Laboratory data

Ag2O (CdI2 type, P-3m1, Z = 1, phase obtained at high temperature and pressure) | experimental | cell volume V 40.38 Å³, or 13.46 Å³ per atom
ZnZr (CsCl type, Pm-3m, Z = 1) | experimental | cell volume V 37.13 Å³, or 18.56 Å³ per atom
Y5Sb3 (P63/mcm, Z = 2, powder X-ray diffraction) | experimental | cell volume V 432.9 Å³, or 27.05 Å³ per atom
Mn2Mo3O8 (P63mc, 26 atoms per cell, diffraction) | experimental | cell volume V 299 Å³, or 11.50 Å³ per atom